For Al, the electron affinity is 0.43 eV. The electron affinity of Si is 1.39 eV. The electron affinity of P is 0.75 eV. The measured electron affinity of S is 2.08 eV.